First-principles data

PET-OMAD-S (machine-learned potential) run on ordered Sn0.5Ge0.5Se in Fd-3m finished: V/N = 23.8 Å^3/atom
r2SCAN run on NaNpTiO5 in C2/c finished: V/N = 15.9 Å^3/atom
r2SCAN run on SrAl2O4 (strontium monoaluminate) in Pnma finished: V/N = 10.2 Å^3/atom; vs expt.: SrAl2O4 (P21): volume = 13.71 Å³/atom (diffraction)
PET-OMAD-S (machine-learned potential) run on CsPSSe2 in Immm, uniaxial strain ε = -1.6% along [100] finished: V/N = 31.4 Å^3/atom
r2SCAN run on CaPtGaSn in C2/m finished: V/N = 20.9 Å^3/atom
r2SCAN run on cubic double perovskite barium holmium tantalate finished: V/N = 15.0 Å^3/atom
r2SCAN run on FeRhCu2 in I-4m2 finished: V/N = 12.4 Å^3/atom
rVV10 run on W2Ti2S7Se in P3m1, -1.5% biaxial strain parallel to (0001) finished: V/N = 19.0 Å^3/atom
r2SCAN run on Zr5As3S in P63/mcm finished: V/N = 18.5 Å^3/atom
PET-OMat-S (machine-learned potential) run on Ca8SnGeP2 in I4/mmm, at 2 GPa finished: V/N = 28.6 Å^3/atom
HSE06 run on Cs5AuAs2 in R-3m finished: V/N = 40.9 Å^3/atom
r2SCAN run on Pd4Au5 in C2/m finished: V/N = 16.3 Å^3/atom